Calculations on the V-Pd-Ag compound V₂Pd₈Ag (space group C2/m) with r²SCAN + SOC yield a spin magnetization μ₀M of 0.26 T.

With DFT (r2SCAN), we obtain for the Pt-Zn compound Pt₂Zn (space group Pnma) a Pt 5d PDOS per atom integrated over occupied states of 9.2, an EF-referenced center of mass of the occupied Pt 5d partial DOS of -3.25 eV, a Zn 3d PDOS per atom integrated over occupied states of 10 and an EF-referenced center of mass of the occupied Zn 3d partial DOS of -7.23 eV.

Calculations on TaSb₂N₃ (space group P4/mmm) with DFT (r2SCAN) yield a theoretical E_gap of 0.00 eV.

With DFT (r2SCAN), we obtain for the cesium erbium copper selenide CsEr₂Cu₃Se₅ (space group Cmcm) a normalized first moment of the occupied Se 4p projected density of states about the VBM of -3.18 eV.

Calculations on Ti4CN3 (space group Cmmm) with DFT-PBEsol yield a N(E) within ~0.2 eV of EF of 0.361 states/eV per atom.

Calculations on the silver gold sulfide AgAuS₄ (space group P2/c) (temperature: 600 K) with DFT (r2SCAN) yield a 3rd-order/2nd-order force ratio in percent for thermal displacements with classical statistics of 26, a percentage contribution of four-phonon processes to the scattering of heat-carrying phonons of 25 and a tunnelling contribution as a percentage of thermal conductivity of 16.

Calculations on FePt(100) (P4/mmm)/BiAlO₃(11-20) (R3c) with r²SCAN+rVV10 (remark: this method failed a lab check: work of separation) yield an interfacial work of separation of 2.23 J/m2.

With DFT (r2SCAN), we obtain for the V-Mn compound V₃Mn₂ (space group P4/mmm) a real permittivity ε′ at 633 nm of 6.0 and an imaginary relative permittivity (2nk) at 633 nm of 20.

Calculations on the V-Mn-Pd compound V₅Mn₄Pd (space group P4/mmm) with DFT (r2SCAN) yield a fractional change in magnetic moment per fractional change in volume of 1.93 and a B of 98.1 GPa.

Calculations on C4H5EuN2O7S (space group P21/c) with r²SCAN+rVV10 yield an exfoliation energy (E_exf) of 53.6 meV Å⁻², an E_exfoliation of 53 meV/atom, a rigid-layer exfoliation energy of 66.2 meV Å⁻² and a single-layer ionisation potential of 4.56 eV.

With HSE12s, we obtain for C₅H₄N₂S₂ (space group P2₁/m) (remark: doubtful) a hole effective mass mh* harmonically averaged over directions of 3.238 m_e.

With r²SCAN+rVV10 shifted to the HSE06 gap, we obtain for H4B2O4 (space group P21/c) a direct absorption onset at α = 1 μm⁻¹ of 6.57 eV, a theoretical offset of the absorption onset above the band gap of 0.25 eV, a direct absorption onset at α = 10 μm⁻¹ of 6.80 eV, an α_direct at λ = 589 nm of 0.00 per μm and an ideal PCE at 0.5 μm absorber thickness (direct transitions only) of 0.0 %.

Calculations on a H interstitial (Hᵢ) in copper niobium oxide CuNb₃O₈ (space group P2₁/c) with r²SCAN with HSE06 band edges (remark: further charges may be stable) yield a number of unpaired electrons per defect of charge +1 of 0.00 and a number of unpaired electrons per defect of charge 0 of 1.

With DFT (r2SCAN), we obtain for beta1-NiZn (space group P4/mmm) a reflectivity at 450 nm of 44 %, a reflectivity at 550 nm of 57 %, a reflectivity at 633 nm of 63 % and a reflectivity at 650 nm of 63 %.

With DFT-PBEsol, we obtain for In₃Al₂P₄Bi (space group R3m) (remark: without LO-TO splitting) a top zone-centre optical mode of 424 cm^-1.

Calculations on CaRu2Zn2B (space group P4/mmm) with DFT (r2SCAN) yield a volume-specific absorption cross-section σ_abs/V of a small sphere in H₂O (400–700 nm) of 16 μm²/μm³ and a volume-specific absorption cross-section σ_abs/V of a small sphere in H₂O (700–1350 nm) of 9.2 μm²/μm³.

Calculations on YSbS₃ (space group P2₁/m) with hybrid DFT (HSE06) yield a theoretical minimum vertical gap between the valence and conduction bands of 1.53 eV, a theoretical E_gap with SO coupling of 1.36 eV and a theoretical SOC-corrected minimum direct gap of 1.48 eV.

With DFT (r2SCAN), we obtain for Ca2ScAlO (space group P4/mmm) a Vzz(Ca) of -1.71 ×10²¹ V/m², an electric field gradient asymmetry η at the calcium nucleus of 0.64, a modulus of the calcium nuclear quadrupole coupling e²Qq/h of 1.69 MHz, a frequency of the uppermost Ca NQR line of 0.347 MHz, a Vzz(Sc) of -2.83 ×10²¹ V/m² and an electric field gradient asymmetry η at the scandium nucleus of 0.00.

Calculations on ZrVS2Se2 (space group P-3m1) (+2% biaxial strain in the (0001) plane) with DFT (LDA) (remark: doubtful: the average over energy may be far from the value at the Fermi level itself, and can even change the other way) yield a N(E) within ~0.2 eV of EF of 0.392 states/eV per atom.

With r²SCAN+rVV10, we obtain for Fd-3m La2Zr2O7(110) on Fm-3m Ir(110) (remark: an idealized interface; this method failed its lab check) a relaxed-ion inverse interface capacitance of 2.5 m²/F and a ΔEOT in the static (relaxed-ion) limit of 0.9 angstrom.

Calculations on SrTi2O5 (space group C2) with DFT (r2SCAN) yield a mean atomic volume of 12.2 Å³/atom. When SrTi2O5 (Cmm2) is measured, the volume is 24.65 Å³/atom (diffraction).

Calculations on the nickel scandium bromide NiSc₇Br₁₂ (space group R-3) with r²SCAN+rVV10 yield a shear modulus G of 22.0 GPa, a Young's modulus of 53.7 GPa, a Poisson coefficient of 0.22, a density ρ of 4.28 g/cm3, a B of 32.0 GPa and an elastic anisotropy (universal index) of 0.10.

Calculations on the barium strontium bismuth nitride Ba₃Sr₃Bi₂N₂ (space group P6₃/mmc) with r²SCAN+rVV10 yield a mean Ba on-site force constant of 71 N/m, a mean Sr on-site force constant of 64 N/m, a mean Bi on-site force constant of 47 N/m and a mean N on-site force constant of 84 N/m.

With r²SCAN with HSE06 band edges, we obtain for an O vacancy (V_O) in samarium cobalt scandium oxide Sm₂CoScO₆ (space group P2₁/c) (crystallographic site 4e, x/a = 0.33, y/b = 0.03, z/c = 0.24) (remark: further charges may be stable; 4f levels left out) a (1+/0) CTL above the VBM of 2.82 eV and a (1+/0) CTL below the CBM of 1.48 eV.

Calculations on the titanium cobalt arsenide Ti₅CoAs₂ (space group I4/mcm) with DFT (r2SCAN) yield a minimum Co–Co interatomic distance of 2.52 angstrom, a minimum Ti–Ti interatomic distance of 2.52 angstrom, a dNN(Ti–Co) of 2.54 angstrom and a dNN(Ti–As) of 2.57 angstrom.

Calculations on Li2IrTeSe5 (space group P-1) with DFT (r2SCAN) yield a magnetic moment of 0.00 μ_B/atom.

With DFT (r2SCAN), we obtain for the lithium cerium germanide LiCeGe₂ (space group Pnma) an elastic stiffness C44 of 56.2 GPa, an elastic stiffness C55 of 40.7 GPa and an elastic stiffness C66 of 61.6 GPa.

Calculations on the Ca-Rh-Pd compound Ca₄RhPd₃ (space group P4/mmm) with DFT (r2SCAN) yield a lightness (L*) of 84, a colour parameter a* of 2, a colour coordinate b* of 10 and a C* value in CIELAB color space of 11.

With DFT (r2SCAN), we obtain for ZnCu₂GeSe₄ (space group I-4) an energy above the hull (EAH) of 3 meV/atom, a cohesive energy of the solid of 3.35 eV/atom and a density ρ of 5.54 g/cm3. Experimentally, ZnCu2GeSe4 (tetragonal) has a density of 5.54 g/cm³.

With revTPSS, we obtain for AlNaSiO₄ (space group C2) an electron effective mass of 0.49 m_e.

Calculations on the Nb-Au compound NbAu₂ (space group P6/mmm) with DFT (r2SCAN) yield a lightness (L*) of 84, a colour parameter a* of -2, a colour coordinate b* of 6 and a C* value in CIELAB color space of 7.

With DFT (r2SCAN), we obtain for the Sr-Mg-Cu-Ga compound SrMgCu₂Ga₂ (space group P-3m1) a lightness (L*) of 77, a colour parameter a* of 10, a colour coordinate b* of -4 and a C* value in CIELAB color space of 11.